Computed values

r²SCAN gives the Mg-Nb-Os-Al compound MgNbOsAl [F-43m, No. 216] a modulus of rigidity (Hill average) of 85.49 GPa, an E_Hill of 222.1 GPa, an elastic tensor component C11 of 247.5 GPa, an elastic tensor component C12 of 152.2 GPa and an elastic tensor component C44 of 126.4 GPa.
r²SCAN+D3(BJ) predicts that wurtzite BeO [P6_3mc, No. 186] has an atomic volume of 6.8 Å³ per atom. In the lab, BeO (P63mc) shows a volume of 6.90 Å³/atom (diffraction).
r²SCAN gives the Sc-Pd-Ga compound Sc3Pd4Ga2 [C2/m, No. 12] a spectral width of the hyperbolic regime of 0.00 eV and a mean imaginary dielectric constant ε₂ due to interband transitions at wavelengths of 800 to 2500 nm of 41.
r²SCAN shifted to the HSE06 gap gives cerium actinium uranium sulfide (Ce2AcUS8) [Pmmm, No. 47] a computed optical absorption onset relative to E_g of 0.08 eV, a direct optical absorption onset E_onset at 10 μm⁻¹ of 1.98 eV, an α_dir(589 nm) of 20 per μm and a maximum theoretical PV efficiency for a 0.5-micrometer-thick absorber (direct absorption only) of 30.7 %.
r²SCAN+rVV10 predicts that C10H20N4O4S [P-1, No. 2] has a main component V_zz of the EFG tensor at S of 21.2 ×10²¹ V/m², an asymmetry parameter of the electric field gradient at S of 0.56, a magnitude of C_Q(S) of 35.6 MHz and a highest NQR transition frequency for S of 18.7 MHz.
r²SCAN+rVV10 with HSE06 band edges gives P21/c BaO2H2(001) on P63/mmc SrAgP(0001) a hole barrier from BaO2H2 into SrAgP of -4.84 eV and an electron barrier from SrAgP into BaO2H2 of 0.70 eV.
r²SCAN predicts that Ca2BN2Cl [Pnma, No. 62] (300 K) has a cubic anharmonic force as a percentage of the harmonic force at classical thermal displacements of 16, a percentage contribution of four-phonon processes to the scattering of heat-carrying phonons of 11 and an off-diagonal contribution to lattice thermal conductivity in percent of 7.
r²SCAN gives the Ta-Rh-Ir compound Ta6RhIr5 [Immm, No. 71] a 5d orbital population per Ta atom (occupied states) of 3.9, a mean energy of the filled tantalum 5d states measured from the Fermi level of -2.90 eV, a 4d orbital population per Rh atom (occupied states) of 8.2, a mean energy of the filled rhodium 4d states measured from the Fermi level of -3.09 eV, a 5d orbital population per Ir atom (occupied states) of 7.9 and a mean energy of the filled iridium 5d states measured from the Fermi level of -3.44 eV.
the Wannier-Mott model (on r²SCAN's masses and permittivity) predicts that NaInGeSe4 [I-4] (remark: by the Wannier-Mott model) has a first singlet exciton binding energy using G0W0 levels of 0.072 eV.
HSE06+BSE predicts that a 2D slab of Sb2SSe2 [R3m, No. 160] (1L nanosheet) has a ground-state direct-exciton binding energy of 0.280 eV and an excitation energy of the lowest-lying bright excitonic state of 1.380 eV.
r²SCAN predicts that Ga2AlP3 [I-4m2] has a G-modulus of 56 GPa and an elastic modulus of 138 GPa.
r²SCAN + SOC predicts that YSbS3 [P2_1/m, No. 11] (remark: The undoped crystal's own electrons and holes change the coefficient by 10 μV/K or more up to 10¹⁸ per cm³ at 900 K, and the second set's often at heavier doping and lower temperature too. Those values hang on the gap, and on giving electrons and holes the same relaxation time. r2SCAN usually makes a gap too narrow. HSE06 gives these bands a gap of 1.36 eV) has a Seebeck coefficient S of the undoped material at 600 K of -31 μV/K and a Seebeck coefficient S of the undoped material at 900 K of -64 μV/K.